Compound, Space group, System, Functional, Remark, Result, experiment
La₃CuZrS₇, "P6₃, No. 173", (101̄0) plane strained biaxially by +2.4%, r2SCAN+SOC, -, calculated direct band gap 2.157 eV, -
CaCu2Ge2, I4/mmm, -, r²SCAN, -, average atomic basin volume of calcium from Bader analysis 13.6 Å^3; average atomic basin volume of copper from Bader analysis 15.1 Å^3; average atomic basin volume of germanium from Bader analysis 21.2 Å^3, -
cubic perovskite BaFeO₃, -, -, r²SCAN, doubtful, spin polarization near E_F 70.95 %, -
BiBr₃, "R3̄, No. 148", -, LDA, -, volume per atom 33 Å³/atom, BiBr3 (C2/m): volume 36.37 Å³/atom (diffraction)
"tetragonal ZnSiAs₂(100) covered by tetragonal ZnGeP₂(100), lattice match 3", -, -, r2SCAN+rVV10, not checked against measurements, valence band discontinuity ΔE_v (positive if higher in ZnGeP₂) -0.21 eV; conduction band discontinuity ΔE_c (positive if higher in ZnGeP₂) -0.14 eV, -
theta-Al₂O₃, -, H-Mg pair (Hᵢ–Mg_Al), PBE0, -, binding energy of the complex (> 0 is attractive) for Mg_Al⁰ + Hᵢ⁺¹ ⇌ (Mg_Al-Hᵢ)⁺¹ 0.45 eV; binding energy of the complex (> 0 is attractive) for Mg_Al⁻¹ + Hᵢ⁺¹ ⇌ (Mg_Al-Hᵢ)⁰ 0.85 eV; binding energy of the complex (> 0 is attractive) for Mg_Al⁻¹ + Hᵢ⁻¹ ⇌ (Mg_Al-Hᵢ)⁻² -0.41 eV, -
orthorhombic SrSnO₃(001) with a cubic RhSi(110) overlayer, -, -, r2SCAN+rVV10, this method failed a lab check: work of separation, work of interfacial separation 2.30 J/m², -
Ni2AuSn4, R-3m, -, PBEsol+SOC, -, temperature coefficient of resistivity at room temperature 0.35 % per K; electrical resistivity at 77 K 2.0 micro-ohm cm; 8 nm wire resistivity at room temperature along the best of three axes 21 micro-ohm cm; current-weighted carrier mean free path ℓ (300 K) 13 nm; Drude momentum relaxation time at room temperature 14 fs; Wiedemann–Franz electronic thermal conductivity at room temperature 67 W/m-K, -